ScTi₂BiO₆ (I4mm, #107) by r²SCAN → computed band gap 0.00 eV
K₃NaZn₂F₈ (P3̄m1, #164) by HSE → computed band gap 7.09 eV
Ba2Mg2Sb3 (C2/m), +1% uniaxial strain along [001] by HSE12s → computed band gap 0.66 eV
InSbGeTe₄ (R3m, #160), -1% biaxial strain in the (0001) plane by r2SCAN+rVV10 → computed band gap 0.18 eV
MgCd₃S₃Se (Fmm2, #42) by HSE → computed band gap 0.84 eV
Cd₂Mg₂ZnSe₅ (R3m, #160) by HSE → computed band gap 2.02 eV
MoO3 (P63) by HSE → computed band gap 3.38 eV [observed: MoO3 (orthorhombic alpha-MoO3, Pnma): band gap 3.2 eV]
Cs₃RbPo₂ (P4̄m2, #115) by HSE → computed band gap 2.09 eV
K2Zn2ZrS5 (C2/m), start: r²SCAN by GW (G0W0@r2SCAN) → computed band gap 2.12 eV
CdI2-type rhodium ditelluride by optB86b-vdW → computed band gap 0.00 eV [observed: RhTe2 (Pa-3): band gap 0 eV (a metal, no gap)]
MgAu₅Ge (P4/mmm, #123) by r²SCAN → computed band gap 0.00 eV
rock-salt barium monoxide (Fm3̄m, #225) by HSE → computed band gap 3.32 eV [observed: band gap 3.95 eV]
B₂O₃ (boron trioxide) (R3, #146) by r2SCAN+rVV10 → computed band gap 6.93 eV [observed: B2O3 (α, hexagonal, P3121): band gap 9.0 eV]
Hf₃Si₄C₇ (R3m, #160) by HSE12s+SOC → computed band gap 1.50 eV
Nb2Mo3N5 (P-6m2), on the lattice of W2Mo3N5 by HSE12s → computed band gap 0.00 eV
LaAgCdAs₂ (P3m1, #156) by HSE → computed band gap 1.04 eV
SrCuAsF (P4/nmm, #129) by r²SCAN → computed band gap 0.00 eV
CaCoRh4P2 (Immm) by r²SCAN → computed band gap 0.00 eV
AgGaSe₂ (AGSe) (R3̄m, #166), on the lattice of AgAlSe2 by optB88-vdW → computed band gap 0.00 eV [observed: unstrained AgGaSe2 (chalcopyrite, I-42d): band gap 1.83 eV (300 K)]
Ti₃Nb₂C₃N₂ (R3m, #160) by r²SCAN → computed band gap 0.00 eV
CoInTaSe₃ (P2₁/m, #11) by HSE → computed band gap 0.22 eV
AcSeS (P2₁/c, #14) by r2SCAN+rVV10 → computed band gap 0.42 eV
HgPd₄F₁₂ (I4/mmm, #139) by HSE → computed band gap 0.13 eV
Tl₄Dy₃ScS₈ (R3̄m, #166) by HSE (remark: 4f levels left out) → computed band gap 1.74 eV
CGe₅Si₂ (P3m1, #156) by r2SCAN-L → computed band gap 0.00 eV
IrAsS3 (P1) by r2SCAN+rVV10 → computed band gap 0.25 eV
PbMgNiO4 (Imma) by HSE → computed band gap 1.95 eV
Au₂AlGaSSe₃ (P1, #1), on the lattice of Ag2AlGaSSe3 by GW (G0W0@r2SCAN) → computed band gap 2.40 eV
SrO₆Br₂ (C2/c, #15), on the lattice of BaO6Br2 by GGA-PBEsol → computed band gap 4.18 eV
Mg2PbGeAs4 (I-4) by HSE → computed band gap 0.93 eV
AuHg₂BSe₂S₂ (Pmn2₁, #31) by r2SCANh → computed band gap 1.30 eV
CaCu4S3 (Cmcm) by HSE → computed band gap 1.04 eV